DFT results

Si: the Si(001) surface with 4 Cl and 2 Si added, structure ba7151
functional: PBEsol
energy change from the start: -1.67 eV

otavite (CdCO₃) (space group R3̄c, rhombohedral)
functional: GGA-PBEsol
Debye characteristic temperature from elastic data: 393.2 K

Cu₂CdSnO₄ (space group P312, trigonal), +2% (101̄0) biaxial strain
functional: GGA-PBEsol
remark: doubtful
E_strain: 7.956 meV atom⁻¹

Ni3MnO4 (space group Pmmm)
functional: r²SCAN+U
largest atom-resolved magnetic moment: 4.15 μB
volume magnetization μ_0M: 0.00 T
energy of the lowest non-ferromagnetic order relative to the ferromagnetic state: -95 meV per magnetic atom

LiBaScO₃ (space group Cmcm, orthorhombic), temperature: 300
functional: Boltzmann equation in PET-MAD, on a structure that the potential relaxed and DFT didn't
mean phonon thermal conductivity κ_ph at 300 K from the Peierls-Boltzmann equation with a learned interatomic potential: 6.67 W/m·K
κ_L along the highest-κ_L direction (BTE, MLIP, 300 K): 9.71 W/m·K
phonon thermal conductivity κ_ph in the direction where it is lowest, from the Boltzmann equation with an ML potential at 300 K: 4.12 W/m·K
κ_L,max/κ_L,min at 300 K (MLIP, BTE): 2.36
average lattice thermal conductivity without isotope scattering at 300 K from the Boltzmann transport equation with a machine-learned interatomic potential: 6.73 W/m·K
mean ratio of phonon linewidth to phonon frequency at 300 K from the Boltzmann equation with MLIP force constants: 2.5 %

RhAs₃ (space group Im3̄, cubic)
functional: a learned potential, at 300 K with vibrations, on a structure that the potential relaxed and DFT didn't
volume at 300 K from a machine-learned potential including vibrational effects: 18.90 A^3/atom
experiment: volume = 18.86 Å³/atom (diffraction)

BaMg₄GeSb₂ (space group R3m, rhombohedral)
functional: HSEsol
net magnetization: 0.00 μB per atom

LiMgPdCd (space group F4̄3m, cubic)
functional: PET-OMAD-S (machine-learned potential)
E_form: -0.45 eV/atom

YAl₂Si₂ (space group P3̄m1, trigonal)
functional: r²SCAN
crystallographic density D_x: 3.31 g/cm3
energy relative to competing phases: -15 meV atom⁻¹
E_coh: 4.55 eV/atom
N(E_F): 0.31 per eV per atom

BaHgO₂ (space group R3̄m, rhombohedral)
functional: PW91
calculated electronic band gap: 2.42 eV

ZrV₂Sn (space group Fm3̄m, cubic)
functional: r²SCAN
net magnetization: 0.00 μB per atom

FeCr₂N₄ (space group Fd3̄m, cubic)
functional: r²SCAN
net magnetization: 1.13 μB per atom

HfSeS₂ (space group P2₁/m, monoclinic)
functional: r²SCAN, of the electrons alone
n_max − n_min: 0.676
refractive index: 2.709

anti-NiAs-type NbN
functional: r²SCAN
electrical resistivity at 300 K: 18.1 uOhm cm
experiment: NbN (cubic, Fm-3m): resistivity = 58 μΩ cm

SrOs2O6 (space group P-31m)
functional: HSE06
calculated electronic band gap: 2.37 eV

Na₆Pt₃H₁₀ (space group Fmmm, orthorhombic)
functional: HSE06
calculated electronic band gap: 2.57 eV